Computed values

With r2SCAN, we obtain for YScSn2 in Pmc21 an average volume per atom of 26 A^3/atom.
With PBEsol, we obtain for orthorhombic ordered In0.8Ga0.2Sb in Imm2, no. 44 (-2.4% biaxial strain parallel to (001)) an average volume per atom of 33 A^3/atom.
Calculations on a random substitutional alloy of Nb0.75Mo0.25Pt in Pmma, no. 51 with r2SCAN yield an average volume per atom of 16 A^3/atom.
With r2SCANh, we obtain for pseudocubic Si3P4 in P-43m, no. 215 an average volume per atom of 19 A^3/atom.
With r2SCAN+rVV10, we obtain for orthorhombic CdNaK2Cl5 in Cmc21, no. 36 an average volume per atom of 27 A^3/atom.
Calculations on tetragonal Sc2Na2Sb2O in I4/mmm, no. 139 with r2SCAN yield an average volume per atom of 23 A^3/atom.
With r2SCAN, we obtain for monoclinic PtNi8B2 in C2/m, no. 12 an average volume per atom of 10 A^3/atom.
Calculations on SiO2 in P6322 (-2% uniaxial strain along [1-100]) with HSE06 yield an average volume per atom of 16 A^3/atom. Experiment gives unstrained SiO2 (P3221) a volume of 12.58 Å³/atom (298 K, diffraction).
Calculations on orthorhombic BiAgGeTe3 in Imm2, no. 44 with r2SCAN+rVV10 yield an average volume per atom of 28 A^3/atom.
Calculations on orthorhombic AuPdRhZr in Pmmm, no. 47 (-0.8% uniaxial strain parallel to [010]) with SOGGA yield an average volume per atom of 16 A^3/atom.
With SevenNet-0 (machine-learned potential), we obtain for hexagonal InWTiC in P63mc, no. 186 an average volume per atom of 15 A^3/atom.
Calculations on rhombohedral SnS in R3m, no. 160 with r2SCAN+rVV10 yield an average volume per atom of 25 A^3/atom. Experiment gives SnS (Pnma) a volume of 24.31 Å³/atom (diffraction).
With r2SCAN, we obtain for trigonal ScAg2Cs3F9 in P-3m1, no. 164 an average volume per atom of 18 A^3/atom.
With HSE06, we obtain for NiGe2 in Pnnm an average volume per atom of 15 A^3/atom.
Calculations on tetragonal ordered Mg0.75Cd0.125Zn0.125O in P4/mmm, no. 123 with r2SCAN yield an average volume per atom of 10 A^3/atom.
With PBEsol, we obtain for cubic ordered VCoSi0.25Ge0.75 in P-43m, no. 215 (at 8 gigapascals) an average volume per atom of 13 A^3/atom.